DFT results

tetragonal MoNaO8PuSe [I-4]
functional: r²SCAN+U
energy above hull: 31 meV/atom
density: 5.99 g/cm³

cubic Bi6In2N [Fm-3m]
functional: r2SCAN
formation energy: 0.45 eV per atom

triclinic HfZrO4 (101) [baddeleyite (-101)] with a SrF2 (110) overlayer
functional: r²SCAN+rVV10 with HSE06 band edges
valence offset (film less substrate): -3.12 eV
conduction offset (film less substrate): 0.585 eV

FePt (100) on Cu (111), fit 4
functional: r²SCAN+rVV10
work of separation: 3.85 J/m²
shortest distance across: 2.47 Å
contact potential: -0.118 eV

rhombohedral Hf6NO [R-3]
functional: PBEsol
elastic constant C33: 261.2 GPa
elastic constant C44: 98.89 GPa
Poisson's ratio (Hill average): 0.271
longitudinal speed of sound in a polycrystal: 4.492 km/s
transverse speed of sound in a polycrystal: 2.517 km/s
elastic Debye temperature: 325.2 K

hexagonal InY2 [P63/mmc]
functional: r2SCAN
ratio of the second-greatest to the greatest of the three principal plasma energies: 0.73
share of sunlight that a flat surface absorbs: 50 %
transmittance of daylight through a film 10 nm thick: 34 %
plasmonic quality −ε1/ε2 at 633 nm: 0.00
reflectance at 633 nm: 48 %
contrast of the reflectance between polarisations at 633 nm: 5 points

tetragonal Co4GaTi3 [P4/mmm]
functional: r2SCAN
volume: 12.8 Å³ per atom

amorphous Si0.51B0.29Ba0.2O1.18N0.31
functional: r²SCAN+rVV10
remark: a learned potential made the glass
mean Born charge (B): 2.04 e
mean Born charge (Ba): 2.63 e
mean Born charge (N): -2.05 e
mean Born charge (O): -1.77 e
mean Born charge (Si): 3.19 e

tetragonal C4H6AgN3 [I-42d], (110) surface, H-terminated, with H, half a plane of C, H, N, C, H, CN, half a plane of C, NH, AgH and H beneath, from the bulk band edges
functional: HSE06
surface electron affinity: 2.17 eV

orthorhombic CoFeO6Sr2 [Cmmm]
functional: r²SCAN+U
magnetisation: 0.72 T
spin polarisation at Fermi level: 50 %
experimental value: SrFe0.5Co0.5O3 (alloy, Pm-3m): saturation moment per atom = 0.6 μB

tetragonal RhSi2Y2 [P4/mbm]
functional: PBEsol+DMFT
largest lasting moment of a d shell in the paramagnet: 0.045 μB
largest instantaneous moment of a d shell: 1.195 μB
mass enhancement of the quasiparticles: 1.020

chalcopyrite-type zinc tin phosphide
functional: HSE06 with spin–orbit coupling
undoped Seebeck coefficient (900 K): -351 μV/K

tetragonal AcCr2LaO8 [I-4m2]
functional: HSE06
calculated band gap: 2.22 eV

rhombohedral Cd4MgTe5 [R3m], +1.5% uniaxial strain along [1-100]
functional: HSE06
calculated band gap: 1.66 eV

MgCdHgS3 [Imm2], (010) surface, 4.1 Å film
functional: r²SCAN+rVV10+SOC
remark: doubtful: it includes the strain energy of another functional's geometry
surface energy: 0.48 J/m²

monoclinic HgMg2Te3 [Cc], Hg antisite on the Mg site, site 4a at 0 0.08 0
functional: DD-RSH-CAM
remark: further charges may be stable
transition level above valence band (+2/0): 0.26 eV
transition level below conduction band (+2/0): 2.30 eV

K2VCl3F [Immm]
functional: r2SCAN
remark: not the ground state
hole mass (harmonic mean over directions): 2.369 m_e
largest spin moment on one atom: 2.375 μB

tetragonal O4PbSi [I41/amd]
functional: r²SCAN+rVV10
density: 7.20 g/cm³
energy above competing phases: 116 meV/atom
cohesive energy: 5.15 eV/atom

orthorhombic MnSbZr [Pnma]
functional: r2SCAN
calculated band gap with spin-orbit coupling: 0.00 eV

MgCd2Te3 [Pm]
functional: RS-DDH
calculated band gap: 2.14 eV

Er2Co7B3 [P6/mmm]
functional: r2SCAN
energy above hull: 26 meV/atom
density: 9.53 g/cm³
net moment without 4f moments: 5.68 μB per formula unit

Sr2Ag4Zn5 [Fmmm]
functional: r2SCAN
interband ε2 (3 eV): 5.7
interband ε2 (5 eV): 4.0

tetragonal GeLaNi2Sb [P4/nmm]
functional: r2SCAN
volume: 18.6 Å³ per atom

tetragonal BiTi7 [I4/mmm]
functional: r2SCAN
remark: metallic, and in good metals electrons carry most of the heat
bulk over shear modulus: 2.69
longitudinal sound speed: 5.09 km/s
transverse sound speed: 2.54 km/s
mean sound speed: 2.84 km/s
Debye temperature: 322 K
minimum lattice thermal conductivity: 0.81 W/(m K)

N2H4·H2O [P3121]
functional: r²SCAN+rVV10
field gradient Vzz (O): -10.9 ×10²¹ V/m²
field gradient's asymmetry (O): 0.88
quadrupole coupling size (O): 6.72 MHz
highest NQR line (O): 1.81 MHz
field gradient Vzz (N): -10.2 ×10²¹ V/m²
field gradient's asymmetry (N): 0.83

hexagonal BaCeN2 [P63/mmc], at 300 K
functional: r2SCAN
lattice thermal conductivity (a): 2.9 W/(m K)
lattice thermal conductivity (b): 2.9 W/(m K)
lattice thermal conductivity (c): 3.1 W/(m K)

rhombohedral Ir7Rh2Y3 [R-3m]
functional: r2SCAN
reflectance (450 nm): 58 %
reflectance (550 nm): 65 %
reflectance (633 nm): 65 %
reflectance (650 nm): 65 %

hexagonal GeK2O9Si3 [P63/m]
functional: r2SCAN
electrons per atom (filled shells, Si 3p): 0.9
band centre from the valence band top (filled shells, Si 3p): -4.60 eV
electrons per atom (filled shells, O 2p): 5.2
band centre from the valence band top (filled shells, O 2p): -2.76 eV

rhombohedral Bi2FeO6Ti [R-3], +3% biaxial strain in the (0001) plane, other dimensions held
functional: LDA+U
magnetic moment: 0.40 μB per atom

tetragonal AgAu9Cr2 [P4/mmm]
functional: r2SCAN
states at Fermi level with spin-orbit coupling: 0.31 per eV per atom

trigonal F6Hg3S2Si [P-3m1]
functional: r²SCAN+rVV10
mean Bader basin volume (Hg): 24.9 Å³
mean Bader basin volume (Si): 2.3 Å³
mean Bader basin volume (S): 23.0 Å³
mean Bader basin volume (F): 13.4 Å³

Ti2RhIrAs2 [Pm], self-trapped hole
functional: r2SCAN
remark: no self-trapped carrier was found
trapping energy: 0.00 eV